Simulation summary

DFT (r2SCAN) predicts that Ca2SeTe (R-3m) has a unit cell dimension a of 4.355 Å, a lattice parameter c of 21.42 Å, a density of 4.060 g/cm^3, an avg. NN distance rNN of 3.051 Å and a shortest Ca nearest-neighbor distance of 3.018 Å. Experimentally, GdAlO3 (Pnma) has a = 5.29, b = 7.44, c = 5.25 Å (powder XRD, on the paper's own axes). rVV10 gives gadolinium aluminate perovskite a unit cell dimension a of 5.382 Å, a b of 7.531 Å and a lattice parameter c of 5.306 Å. r²SCAN+rVV10 gives the Sb_Te defect (site 6 of 6) in Mo3HfSe2Te6 (P3m1) (1 in 24) a unit cell dimension a of 3.541 Å, a lattice parameter c of 27.97 Å, an average nearest-neighbor distance at the 3-coordinate dopant site of 3.037 Å and a ΔV_atom/V_atom of -0.633 %. r²SCAN+rVV10 predicts that an ultrathin sheet of Ga2Mn2Se5 (two layers, parallel, Se over a deeper Se) has a unit cell dimension a of 3.865 Å, an avg. NN distance rNN of 2.471 Å, an out-of-plane distance between the outermost atoms of 28.73 Å and a center-to-center interlayer distance of 15.97 Å. Experiment gives Ti3In (P63/mmc) a = 5.89 Å (D0_19 (Ni3Sn type), 298 K, X-ray diffraction). DFT (r2SCAN) gives D019 Ti3In (P63/mmc) a unit cell dimension a of 5.903 Å, a lattice parameter c of 4.774 Å, a density of 5.958 g/cm^3, an avg. NN distance rNN of 2.929 Å, a d_min(In–first shell) of 2.939 Å and a maximum first-shell bond length around indium of 2.951 Å. DFT (r2SCAN) predicts that Sn4GeSeTe4 (R3m) has a unit cell dimension a of 4.376 Å, a lattice parameter c of 56.01 Å, a density of 6.098 g/cm^3 and an avg. NN distance rNN of 2.967 Å. DFT (r2SCAN) predicts that As substituting for Si (site 4 of 4) in La2NiCuSi4 (C2) (1 in 16) has a unit cell dimension a of 4.285 Å, a b of 16.73 Å, a lattice parameter c of 4.119 Å, an average nearest-neighbor distance at the 4-coordinate dopant site of 2.450 Å and a ΔV_atom/V_atom of 0.727 %. In the lab, Ca3AsBr3 (Pm-3m) shows a = 5.91 Å. DFT (r2SCAN) gives Ca3AsBr3 (Pm-3m) a unit cell dimension a of 5.928 Å, a density of 3.466 g/cm^3 and an avg. NN distance rNN of 2.964 Å. DFT (r2SCAN) predicts that Y6C2PS3 (C2/m) has a unit cell dimension a of 6.607 Å, a b of 11.43 Å and a lattice parameter c of 6.756 Å. In experiments on Li2KAs (Pmmn), a = 4.458, b = 6.715, c = 6.27 Å (on the paper's own axes). hybrid DFT (HSE06) predicts that Li2KAs (Pmmn) has a unit cell dimension a of 4.436 Å, a b of 6.681 Å, a lattice parameter c of 6.285 Å, a density of 2.281 g/cm^3, an avg. NN distance rNN of 2.791 Å and an average distance d_avg from As to the 6 nearest atoms of 2.601 Å. DFT (r2SCAN) predicts that the Ir_Ru defect in filled skutterudite Ru4LaAs12 (1 in 8) has a unit cell dimension a of 8.547 Å, an average nearest-neighbor distance at the 6-coordinate dopant site of 2.476 Å and a ΔV_atom/V_atom of 0.089 %. As measured, BaAl2Si2O8 (P-3) has a = 5.25, c = 7.84 Å (X-ray diffraction). As measured, BaAl2Si2O8 (celsian, C2/c) has a density of 3.34 g/cm³. hybrid DFT (HSE06) gives BaAl2Si2O8 (P-3) a unit cell dimension a of 5.292 Å, a lattice parameter c of 7.867 Å, a density of 3.268 g/cm^3 and an avg. NN distance rNN of 1.720 Å. r²SCAN+D3(BJ) predicts that Pt2TiSe3Te3 (P31m) (-1.2% biaxial strain in the (0001) plane) has a unit cell dimension a of 6.466 Å, a lattice parameter c of 6.150 Å, a density of 7.889 g/cm^3, an avg. NN distance rNN of 2.557 Å, a d_min(Te–first shell) of 2.643 Å and a maximum first-shell bond length around tellurium of 2.833 Å. Experiment gives InMnNi2 (Fm-3m) a = 6.071 Å (L2_1, X-ray diffraction). DFT (r2SCAN) gives L21 InMnNi2 a unit cell dimension a of 6.037 Å. Experimentally, Y (P63/mmc) has a = 3.64, c = 5.744 Å (hcp). BLYP gives hcp yttrium (P63/mmc) a unit cell dimension a of 3.691 Å and a lattice parameter c of 5.717 Å. DFT (r2SCAN) gives PdNi2B (Cmcm) a unit cell dimension a of 2.965 Å, a b of 8.319 Å, a lattice parameter c of 6.674 Å, a density of 9.465 g/cm^3, an avg. NN distance rNN of 2.092 Å and a d_min(Pd–first shell) of 2.265 Å. DFT (r2SCAN) predicts that Li substituting for Ag (10-fold site) in SrAg8Ga4 (P-1) (1 in 16) has a unit cell dimension a of 5.276 Å, a b of 7.184 Å, a lattice parameter c of 7.184 Å, an average nearest-neighbor distance at the 10-coordinate dopant site of 2.806 Å and a ΔV_atom/V_atom of -0.597 %. As measured, Bi12GeO20 (I23) has a = 10.146 Å (body-centred cubic). hybrid DFT (HSE06) predicts that Bi12GeO20 (I23) has a unit cell dimension a of 10.214 Å. When Cu2O(SO4) (C2/m) is measured, a = 9.355, b = 6.312, c = 7.628 Å (monoclinic dolerophanite, C2/m setting, x-ray diffraction, on the paper's own axes). MS2 predicts that dolerophanite (copper oxysulfate) has a unit cell dimension a of 9.437 Å, a b of 6.313 Å, a lattice parameter c of 7.735 Å and a β of 123.21 °. In the lab, unstrained CrS (NiAs type, P63/mmc) shows a = 3.455, c = 5.766 Å. In the lab, unstrained CrS (hexagonal, P63/mmc) shows a density of 4.85 g/cm³. DFT (PBEsol) gives chromium monosulfide (CrS) (P63/mmc) (-1.2% biaxial strain in the (0001) plane) a unit cell dimension a of 3.256 Å, a lattice parameter c of 5.710 Å, a density of 5.326 g/cm^3, an avg. NN distance rNN of 2.360 Å, a d_min(Cr–first shell) of 2.360 Å and a maximum first-shell bond length around chromium of 2.360 Å. In experiments on AgGaS2 (I-42d), a = 5.757 Å. rev-vdW-DF2 gives chalcopyrite silver thiogallate a unit cell dimension a of 5.754 Å and a lattice parameter c of 10.478 Å. DFT (r2SCAN) gives BiLiS (P21/m) a unit cell dimension a of 4.635 Å, a b of 4.543 Å, a lattice parameter c of 7.089 Å, a density of 5.517 g/cm^3, an avg. NN distance rNN of 2.509 Å and an average distance d_avg from S to the 5 nearest atoms of 2.513 Å. DFT (r2SCAN) gives PbSrTeO6 (P312) a unit cell dimension a of 5.460 Å, a lattice parameter c of 5.318 Å, a density of 6.269 g/cm^3, an avg. NN distance rNN of 2.034 Å, a d_min(Sr–first shell) of 2.554 Å and a maximum first-shell bond length around strontium of 2.554 Å. DFT (r2SCAN) gives Nb3TaAs2P2 (Cm) a unit cell dimension a of 12.08 Å, a b of 3.387 Å, a lattice parameter c of 6.806 Å, a density of 8.341 g/cm^3, an avg. NN distance rNN of 2.554 Å and an angle β between the conventional lattice vectors a and c of 106.3 °. As measured, IrNb (P4/mmm) has a = 2.848, c = 3.863 Å (diffraction). vdW-DF3-opt2 predicts that L10 IrNb has a unit cell dimension a of 2.856 Å and a lattice parameter c of 3.874 Å. Experimentally, NaNbO3 (Pm-3m) has a = 3.9 Å (perovskite (E2_1), indexed as cubic perovskite type). Experimentally, NaNbO3 (orthorhombic, Pbcm) has a density of 4.55 g/cm³. hybrid DFT (HSE06) gives NaNbO3 (Pm-3m) a unit cell dimension a of 3.932 Å, a density of 4.475 g/cm^3, an avg. NN distance rNN of 2.129 Å, a d_min(Na–first shell) of 2.781 Å and a maximum first-shell bond length around sodium of 2.781 Å. DFT (PBEsol) predicts that Ta3SiC (Cmcm) has a unit cell dimension a of 3.290 Å, a b of 10.37 Å, a lattice parameter c of 8.196 Å, a density of 13.84 g/cm^3 and an avg. NN distance rNN of 2.249 Å. DFT (r2SCAN) predicts that the Ta_Hf defect in HfBa2O4 (I4/mmm) (1 in 5) has a unit cell dimension a of 4.146 Å, a lattice parameter c of 13.45 Å, an average nearest-neighbor distance at the 6-coordinate dopant site of 2.030 Å and a ΔV_atom/V_atom of -0.572 %. hybrid DFT (HSE06) predicts that TlLiSSe (I212121) has a unit cell dimension a of 5.806 Å, a b of 5.945 Å and a lattice parameter c of 11.75 Å. r²SCAN+D3(BJ) gives Sn3HfS4Se2Te2 (Cm) (-1.6% biaxial strain in the (001) plane) a unit cell dimension a of 12.43 Å, a b of 7.439 Å, a lattice parameter c of 9.100 Å, a density of 5.786 g/cm^3, an avg. NN distance rNN of 2.615 Å and a d_min(Sn–first shell) of 2.595 Å. DFT (r2SCAN) gives LaRuCoB2 (I-4m2) a unit cell dimension a of 3.791 Å and a lattice parameter c of 10.15 Å. DFT (r2SCAN) predicts that SnGe4Se4Te (R3m) (+0.75% biaxial strain in the (0001) plane) has a unit cell dimension a of 4.059 Å, a lattice parameter c of 53.71 Å, a density of 5.543 g/cm^3, an avg. NN distance rNN of 2.717 Å, a d_min(Se–first shell) of 2.668 Å and a maximum first-shell bond length around selenium of 3.164 Å.